Within GGA-PBEsol, GaCuY2 (P4/mmm, no. 123) is found to have a lowest optical phonon frequency at Γ (imaginary shown as negative) of 103.5 1/cm, an e-ph resistivity at 300 K (I ∥ ab) of 49.88 μΩ-cm, a phonon-limited electrical resistivity ρc at 300 K of 40.14 μΩ-cm, an EPC constant λ of 0.470 and an electronic mean free path at T = 300 K of 3.696 nm. La2MgN2 (I4/mmm, no. 139) was studied in GGA-PBEsol, where its intrinsic resistivity at 300 K equals 52 μΩ-cm. Ru2CaSrO6 (Pmc2_1, no. 26) was studied in r²SCAN, where its density of electronic states at εF equals 0.29 per eV per atom. Nb3As (Pm-3n) was studied in WC, where its average volume per atom equals 16 Å³/atom. Experiment gives Nb3As (P42/n) a volume of 17.22 Å³/atom (diffraction). Within r²SCAN, rock-salt LiF (r2SCAN+rVV10 optimized structure) is found to have a high-frequency dielectric constant of 2.00. Measurements on it find an electronic permittivity of 1.9 (table mostly at 300 K). Within r²SCAN+rVV10, Y3Te2Se2 (C2/m, no. 12) is found to have an average volume per atom of 29 Å³/atom. ZrMnO4 (P2/c, no. 13) was studied in r²SCAN+U, where its energy above the ground-state hull equals 44 meV atom⁻¹ and its ρ equals 5.64 g/cm^3. Within r²SCAN, In4Sr7Ba3 (C2/m, no. 12) is found to have a shear modulus of 8.0 GPa, a Young modulus of 20.6 GPa, a Poisson's ratio (μ) of 0.29, a ρ of 3.98 g/cm^3, a bulk modulus (K) of 14.3 GPa and a universal anisotropic index of 2.4. Within HSE12s, InCdAgSe3 (Cm, no. 8) is found to have a theoretical Eg of 0.9 eV. MnF4 (P2_1/c, no. 14) was studied in r²SCAN+U+rVV10, where its ΔHf equals -2.4 eV/atom. Measurements on MnF4 (phase not stated) find a formation enthalpy of -1108 kJ/mol (298 K). Within r²SCAN+rVV10, BaAl2Se4 (I4/m) is found to have a Vzz(Ba) of 14.1 ×10²¹ V/m², a barium electric field gradient (EFG) asymmetry parameter of 0.00, a Ba NQCC (absolute value) of 80.3 MHz, a highest ν_NQR(Ba) of 40.2 MHz, a Vzz(Al) of -0.40 ×10²¹ V/m² and an aluminum electric field gradient (EFG) asymmetry parameter of 0.00. Within r²SCAN+rVV10, DySI (Pmmn, no. 59) is found to have an intralayer electron effective mass of 0.75 mₑ, a density of states effective mass for electrons of 1.3 mₑ, an effective density of states at the conduction band edge at 300 K of 3.6e+19 cm⁻³, an energy difference between the first and second conduction bands of 0.14 eV, a hole effective mass of 0.93 mₑ and an in-plane hole mass of 1.1 mₑ. SnFeAg2S4 (I-42m, no. 121) was studied in r²SCAN, where its bulk/shear modulus ratio equals 3.55, its speed of longitudinal sound waves equals 4.23 km s⁻¹, its transverse sound velocity equals 1.91 km s⁻¹, its vm equals 2.16 km s⁻¹, its Debye temperature TD equals 226 K and its minimum phonon thermal conductivity equals 0.56 W/mK. Within r²SCAN+SOC, electrons in Ta2Ru3Sn2 (R3m) (remark: The undoped crystal's own electrons and holes change the coefficient by 10 μV/K or more up to 10¹⁸ per cm³ at 600 K and up to 10¹⁹ at 900 K, and the second set's often at heavier doping and lower temperature too. Those values hang on the gap, and on giving electrons and holes the same relaxation time. HSE06 gives these bands a gap of 0.84 eV) is found to have a 300 K Seebeck coefficient when doped to 1e+18 carriers per cubic centimeter of -455 μV/K, a 300 K Seebeck coefficient when doped to 1e+19 carriers per cubic centimeter of -261 μV/K, a 300 K Seebeck coefficient when doped to 1e+20 carriers per cubic centimeter of -98 μV/K and a 300 K Seebeck coefficient when doped to 1e+21 carriers per cubic centimeter of -35 μV/K. Within r²SCAN+rVV10, C13H10ClN3OS (P-1) is found to have an effective hole mass along a direction 9° from the a axis of 19 mₑ. PdCo2Ni (P4mm, no. 99) was studied in PET-OMat-S (machine-learned potential), where its elastic stiffness constant C44 equals 115.2 GPa, its Hill-averaged Poisson ratio equals 0.293, its longitudinal wave velocity of the polycrystalline aggregate equals 5.459 km s⁻¹, its vt (polycrystal) equals 2.953 km s⁻¹ and its elastic Debye temperature θD equals 428.1 K.